First-principles data

[DFT-r2SCAN] LiCu4In [F-43m]: net magnetic moment = 0.00 μB/atom
[rSCAN] B2PN [P-4m2]: computed band gap = 0.73 eV
[DFT-r2SCAN] CrNi6Si [P4/mmm], no spin: density = 8.55 g/cm³, cohesive energy = 4.62 eV/atom, states at Fermi level = 0.99 per eV per atom
[DFT-HSE06] KBC4N4 [I41/a]: computed least direct gap = 7.89 eV
[DFT-r2SCAN] Mg2Ru2Sn [I4/mmm]: density = 7.39 g/cm³, cohesive energy = 3.94 eV/atom, states at Fermi level = 0.924 per eV per atom
[DFT-r2SCAN] Pd9HgTlPb [I4mm]: volume = 16.5 Å³/atom
[DFT-PBEsol] TlBiS2 [R-3m]: lowest optical phonon at the zone centre (negative if imaginary) = 43.03 cm⁻¹, mean lattice thermal conductivity at 300 K = 1.237 W/(m K), lattice thermal conductivity across the c axis at 300 K = 1.341 W/(m K), lattice thermal conductivity along the c axis at 300 K = 1.029 W/(m K), mean lattice thermal conductivity at 300 K with a single isotope of each element = 1.238 W/(m K); vs experiment: thermal conductivity = 0.875 W/(m K) (300 K)
[r²SCAN+U] CaFeF6 [P-1]: volume = 13.8 Å³/atom
[DFT-PBE] TiSe [P-6m2]: volume = 17.3 Å³/atom; vs experiment: TiSe (P63/mmc): volume = 17.06 Å³/atom (diffraction)
[DFT-r2SCAN] Hf3ZrN4 [Pm-3m]: formation energy = -1.90 eV/atom
[r²SCAN+rVV10, for one domain at 0 K] Na2GeBr4 [Fmm2]: size of the longitudinal piezoelectric coefficient d along c = 6.2 pC/N
[r²SCAN+U] BaFeSiO4 [Pm]: density = 4.51 g/cm³, energy above competing phases = 51 meV/atom
[DFT-r2SCAN] RbKCeTaO5 [P4/nmm]: density = 5.63 g/cm³, energy above competing phases = -34 meV/atom, cohesive energy = 6.00 eV/atom
[DFT-r2SCAN] Sr3Cu2As2F2 [R-3m]: mean surface energy of the equilibrium shape = 0.68 J/m², share of the equilibrium shape on its main form of face = 33 %, flatness of the equilibrium shape = 1.61, elongation of the equilibrium shape = 1, sphericity of the equilibrium shape = 0.90, formation energy of a 5 nm particle = -1.891 eV per atom
[r²SCAN+rVV10] Mg5SeS4 [R-3m]: density = 3.03 g/cm³, energy above competing phases = 8 meV/atom, cohesive energy = 4.05 eV/atom
[DFT-r2SCAN] hexagonal LaPO4: share of the lattice thermal conductivity that is tunnelling between modes at 300 K by the Boltzmann equation in r2SCAN = 6 %, ratio of the lattice thermal conductivity in r2SCAN at 300 K in the best direction to that in the worst = 1.7, lattice thermal conductivity in r2SCAN at 300 K in the worst direction = 3.35 W/(m K), mean width of the phonons, as a share of their frequency, in r2SCAN at 300 K = 1.7 %, lattice thermal conductivity in its best direction at 300 K by the Boltzmann equation in r2SCAN = 5.79 W/(m K), free path beyond which half of the heat is carried at 300 K by the Boltzmann equation in r2SCAN = 27.3 nm
[DFT-r2SCAN] KBi2ScO6 [R3]: static dielectric constant = 26.2
[r²SCAN+rVV10] Cd5Mn3I16 [C2]: net magnetic moment = 0.00 μB/atom
[DFT-r2SCAN] KLiF2 [C2/c]: density = 2.47 g/cm³, energy above competing phases = 33 meV/atom, cohesive energy = 4.06 eV/atom
[DFT-PBEsol] potarite (PdHg): lowest optical phonon at the zone centre (negative if imaginary) = 125.7 cm⁻¹
[DFT-HSE06] Sm2MnTcO6 [P21/c] (remark: 4f levels left out): computed least direct gap = 2.57 eV
[DFT-HSE06] CaBe(CO3)2 [C2]: computed least direct gap = 7.36 eV
[r²SCAN+rVV10] CaTiFe4P4 [Amm2]: density = 5.19 g/cm³, cohesive energy = 4.74 eV/atom, states at Fermi level = 0.406 per eV per atom
[DFT-HSE06] Sr3PbO4 [Pm-3m]: computed band gap = 2.18 eV